Calculated properties

formula; space group; case; method; remark; result; experiment
ZnAlON; Pmc21; -; r2SCAN meta-GGA; -; "isochoric heat capacity (50 K) 8.4 J/(mol K); isochoric heat capacity (100 K) 24.8 J/(mol K); isochoric heat capacity (200 K) 52.0 J/(mol K); isochoric heat capacity (298 K) 69.6 J/(mol K); isochoric heat capacity (600 K) 90.0 J/(mol K); isochoric heat capacity (1000 K) 96.0 J/(mol K)"; -
SrNiCuZn; R3m; -; PBEsol+DMFT; -; electronic heat capacity coefficient γ 5.280 mJ/(mol K²); -
CaCrP2O7; P-1; -; r2SCAN+U; -; "vibrational entropy (50 K) 11 J/(mol K); vibrational entropy (100 K) 45 J/(mol K); vibrational entropy (200 K) 120 J/(mol K); vibrational entropy (298 K) 184 J/(mol K); vibrational entropy (600 K) 331 J/(mol K); vibrational entropy (1000 K) 459 J/(mol K)"; -
Ti5In; Cmmm; -; r2SCAN meta-GGA; -; "energy above hull 5 meV/atom; states at Fermi level 0.78 per eV per atom; unenhanced Sommerfeld coefficient 11.10 mJ/(mol K²); density 5.44 g/cm³"; -
Y2Ni4GeP3; P-4m2; -; r2SCAN meta-GGA; -; "energy above hull 41 meV/atom; cohesive energy 5.07 eV/atom; states at Fermi level 0.45 per eV per atom; unenhanced Sommerfeld coefficient 10.6 mJ/(mol K²); density 6.64 g/cm³"; -
HfWMn2; Fm-3m; -; r2SCAN meta-GGA; -; "energy above hull 201 meV/atom; cohesive energy 5.14 eV/atom; states at Fermi level 0.27 per eV per atom; unenhanced Sommerfeld coefficient 2.56 mJ/(mol K²); density 13.84 g/cm³; formation energy with spin-orbit coupling 0.052 eV/atom"; -
Rh3PtCu; R3m; under 2.5 GPa pressure; PBEsol+DMFT; -; electronic heat capacity coefficient γ 18.905 mJ/(mol K²); -
K2MnU3O11; R-3c; -; r2SCAN+U; -; "isochoric heat capacity (50 K) 71 J/(mol K); isochoric heat capacity (100 K) 177 J/(mol K); isochoric heat capacity (200 K) 294 J/(mol K); isochoric heat capacity (298 K) 348 J/(mol K); isochoric heat capacity (600 K) 401 J/(mol K); isochoric heat capacity (1000 K) 415 J/(mol K)"; -
C12H12N2O6; P-1; -; r2SCAN+rVV10; -; "isochoric heat capacity (50 K) 77 J/(mol K); isochoric heat capacity (100 K) 138 J/(mol K); isochoric heat capacity (200 K) 218 J/(mol K); isochoric heat capacity (298 K) 298 J/(mol K); isochoric heat capacity (600 K) 496 J/(mol K); isochoric heat capacity (1000 K) 627 J/(mol K)"; -
NaGdHgPb; F-43m; -; r2SCAN meta-GGA; -; "energy above hull 4 meV/atom; cohesive energy 2.56 eV/atom; states at Fermi level 0.13 per eV per atom; unenhanced Sommerfeld coefficient 1.20 mJ/(mol K²); density 9.22 g/cm³; formation energy with spin-orbit coupling -0.495 eV/atom"; -
Sc4GaCSb; Cmcm; -; r2SCAN meta-GGA; -; "energy above hull 24 meV/atom; cohesive energy 5.02 eV/atom; states at Fermi level 0.09 per eV per atom; unenhanced Sommerfeld coefficient 1.54 mJ/(mol K²); density 4.50 g/cm³; formation energy with spin-orbit coupling -0.857 eV/atom"; -
BaPt2Al3; C2/m; -; r2SCAN meta-GGA; -; "energy above hull 60 meV/atom; cohesive energy 4.94 eV/atom; states at Fermi level 0.38 per eV per atom; unenhanced Sommerfeld coefficient 5.34 mJ/(mol K²); density 7.93 g/cm³; formation energy with spin-orbit coupling -0.893 eV/atom"; -
LiRuO3; P21/m; -; PBEsol+DMFT; -; electronic heat capacity coefficient γ 9.860 mJ/(mol K²); -
VIr3; Pmmn; -; r2SCAN meta-GGA; -; "energy above hull 57 meV/atom; cohesive energy 7.01 eV/atom; states at Fermi level 0.58 per eV per atom; unenhanced Sommerfeld coefficient 5.48 mJ/(mol K²); density 18.88 g/cm³; formation energy with spin-orbit coupling -0.498 eV/atom"; -
Pd2SnO6; C2/m; -; r2SCAN+rVV10; -; "vibrational entropy (50 K) 10.8 J/(mol K); vibrational entropy (100 K) 34.2 J/(mol K); vibrational entropy (200 K) 89.1 J/(mol K); vibrational entropy (298 K) 144.0 J/(mol K); vibrational entropy (600 K) 274.5 J/(mol K); vibrational entropy (1000 K) 382.5 J/(mol K)"; -
Zr4AuC2As; P-6m2; -; r2SCAN meta-GGA; -; "energy above hull 69 meV/atom; cohesive energy 6.48 eV/atom; states at Fermi level 0.46 per eV per atom; unenhanced Sommerfeld coefficient 8.56 mJ/(mol K²); density 8.19 g/cm³; formation energy with spin-orbit coupling -0.955 eV/atom"; -
Rb3ZnBr5; Pnma; -; r2SCAN+rVV10; -; "vibrational entropy (50 K) 112.5 J/(mol K); vibrational entropy (100 K) 230.4 J/(mol K); vibrational entropy (200 K) 372.6 J/(mol K); vibrational entropy (298 K) 459.9 J/(mol K); vibrational entropy (600 K) 614.7 J/(mol K); vibrational entropy (1000 K) 729.0 J/(mol K)"; -
divanadium hydride (V2H); C222; -; PBEsol+DMFT; -; electronic heat capacity coefficient γ 6.525 mJ/(mol K²); VH0.5 (alloy): Sommerfeld coefficient 4.54 mJ/(mol K²)
Sc6PtZn5; Cmmm; -; r2SCAN meta-GGA; -; "energy above hull 0.0 meV/atom; cohesive energy 3.68 eV/atom; states at Fermi level 0.63 per eV per atom; unenhanced Sommerfeld coefficient 17.9 mJ/(mol K²); density 6.00 g/cm³; formation energy with spin-orbit coupling -0.578 eV/atom"; -
FeCoPd2; P4/mmm; -; r2SCAN meta-GGA; -; "energy above hull 68 meV/atom; cohesive energy 4.48 eV/atom; states at Fermi level 0.44 per eV per atom; unenhanced Sommerfeld coefficient 4.12 mJ/(mol K²); density 10.13 g/cm³"; -
NiTe5; P2/m; -; PBEsol+DMFT; -; electronic heat capacity coefficient γ 7.038 mJ/(mol K²); -
Au7Al; Fm-3m; -; r2SCAN meta-GGA; -; "energy above hull 52 meV/atom; cohesive energy 3.52 eV/atom; states at Fermi level 0.28 per eV per atom; unenhanced Sommerfeld coefficient 5.28 mJ/(mol K²); density 16.94 g/cm³; formation energy with spin-orbit coupling -0.087 eV/atom"; -
Ga3P2As; Pmn21; -; r2SCAN meta-GGA; -; "lowest optical phonon at the zone centre (negative if imaginary) 74.07 cm⁻¹; mean linear thermal expansion coefficient at 300 K 5.329 10⁻⁶/K; mean Grüneisen parameter at 300 K 0.738; heat capacity at constant pressure at 300 K 133.74 J/(mol K); entropy at 298.15 K 167.64 J/(mol K)"; -
(110)-oriented Ta3Nb5 surface; P4/mmm; film thickness 4.6 Å; PBEsol+DMFT; -; electronic heat capacity coefficient γ 25.520 mJ/(mol K²); -
NaAlSi; P4/nmm; -; r2SCAN meta-GGA; -; "electron phonon coupling lambda 0.31; three lowest branches share of lambda 14 %; superconducting temperature 0.00 K; superconducting temperature anisotropic 0.00 K; Sommerfeld coefficient with phonon enhancement 1.3 mJ/(K² mol of formula units); states of both spins at Fermi level 0.14 per eV per atom"; superconducting temperature 6.8 K (from the heat capacity, on a single crystal), Sommerfeld coefficient 2.169 mJ/(mol K²) (from 2.2 to 7 K, from the heat capacity, on a single crystal)
Ag6In2Al; C2/c; -; r2SCAN meta-GGA; -; "energy above hull 66 meV/atom; cohesive energy 2.84 eV/atom; states at Fermi level 0.30 per eV per atom; unenhanced Sommerfeld coefficient 6.30 mJ/(mol K²); density 9.05 g/cm³"; -
In2CoNiSb2; R3m; -1% biaxial strain in the (10-10) plane; PBEsol+DMFT; -; electronic heat capacity coefficient γ 5.646 mJ/(mol K²); -
amorphous Ge35As30Se35; -; -; r2SCAN+rVV10; a learned potential made the glass; "vibrational entropy at 300 K 4.61 k_B per atom; zero-point energy 28.4 meV/atom"; -
Ti4MoC4N; P63/mmc; -; r2SCAN, harmonic, at constant volume; -; harmonic heat capacity at 298 K by r2SCAN 173 J/(mol K); -
CoPtNi5; R3m; -; PBEsol+DMFT; -; electronic heat capacity coefficient γ 126.77 mJ/(mol K²); -
dihafnium sulfide (Hf2S); P-3m1; -; PET-OMAD-S (machine-learned potential); -; "lowest optical phonon at the zone centre (negative if imaginary) 102.6 cm⁻¹; mean linear thermal expansion coefficient at 300 K 7.767 10⁻⁶/K; thermal expansion coefficient across the c axis at 300 K -1.515 10⁻⁶/K; thermal expansion coefficient along the c axis at 300 K 26.33 10⁻⁶/K; mean Grüneisen parameter at 300 K 1.467; heat capacity at constant pressure at 300 K 69.63 J/(mol K)"; -
ZrCo2SiB; I4mm; -; r2SCAN meta-GGA; -; "energy above hull 47 meV/atom; cohesive energy 5.85 eV/atom; states at Fermi level 0.49 per eV per atom; unenhanced Sommerfeld coefficient 5.80 mJ/(mol K²); density 7.04 g/cm³"; -